Computed values

Task: estimate the DFT (r2SCAN) result for Al3NiPt2 in No. 123.
Answer: mean atomic volume 13.5 Å³/atom

Q: What does r2SCAN+D3(BJ) give for SSe3SnZr in No. 8?
A: The mean atomic volume is 25.5 Å³/atom.

Task: estimate the r2SCAN+SOC result for CdCu2Se2SnTe2 in No. 42.
Answer: mean atomic volume 27.3 Å³/atom

Task: estimate the DFT (r2SCAN) result for AlB3Sc in No. 166.
Answer: mean atomic volume 10.2 Å³/atom

Task: estimate the DFT (r2SCAN) result for Cs2F4Zn in No. 139.
Answer: mean atomic volume 18.9 Å³/atom

Task: estimate the r2SCAN+rVV10 result for CaI2·2H2O in C2/m.
Answer: mean atomic volume 19.6 Å³/atom

Q: What does r2SCAN+rVV10 give for Br5LaSr in No. 11?
A: The mean atomic volume is 33.8 Å³/atom.

Q: What does DFT (r2SCAN) give for Ba3CaH7 in No. 63?
A: The mean atomic volume is 20.5 Å³/atom.

Q: What does DFT (r2SCAN) give for CaIn3Rh2 in No. 63?
A: The mean atomic volume is 21.1 Å³/atom.

Task: estimate the PET-OMat-S (machine-learned potential) result for O4TiV in No. 12.
Answer: mean atomic volume 12.2 Å³/atom

Task: estimate the DFT (r2SCAN) result for Al3La4Zn in No. 123.
Answer: mean atomic volume 27.4 Å³/atom

Task: estimate the DFT (PBEsol) result for HgLaSi in No. 194.
Answer: mean atomic volume 24.0 Å³/atom

Q: What does r2SCAN+rVV10 give for cubic CaCrO3 (remark: not the ground state)?
A: The mean atomic volume is 10.5 Å³/atom.

Q: What does DFT (r2SCAN) give for GaInLi2Se4 in No. 121?
A: The mean atomic volume is 24.7 Å³/atom.

Task: estimate the r2SCAN+rVV10 result for Sc2S3 in P-3m1.
Answer: mean atomic volume 21.5 Å³/atom

Q: What does DFT (r2SCAN) give for Ba3N8PuRe2 in No. 164?
A: The mean atomic volume is 17.8 Å³/atom.

Task: estimate the DFT (r2SCAN) result for O4Sc2Y in No. 63.
Answer: mean atomic volume 11.8 Å³/atom

Task: estimate the DFT (r2SCAN) result for Fe2NiRh5 in No. 139.
Answer: mean atomic volume 13.2 Å³/atom

Task: estimate the DFT (r2SCAN) result for N5Sc8 in No. 166.
Answer: mean atomic volume 14.4 Å³/atom

Task: estimate the MACE-MPA-0 (machine-learned potential) result for Ba2BiO9ScSn2 in No. 65.
Answer: mean atomic volume 14.2 Å³/atom

Q: What does DFT (r2SCAN) give for RbBa2Sr2Ca2H5S4 in Ccce?
A: The mean atomic volume is 23.3 Å³/atom.

Task: estimate the DFT (PBEsol) result for F6MnSn in No. 225 (remark: not the ground state).
Answer: mean atomic volume 16.7 Å³/atom
When F6MnSn (R-3) is measured, the volume is 14.93 Å³/atom (diffraction).

Task: estimate the DFT (r2SCAN) result for CSnZr2 MAX phase.
Answer: mean atomic volume 18.1 Å³/atom

Q: What does r2SCAN+U give for Cu3ZnV4O14 in P1?
A: The mean atomic volume is 13.3 Å³/atom.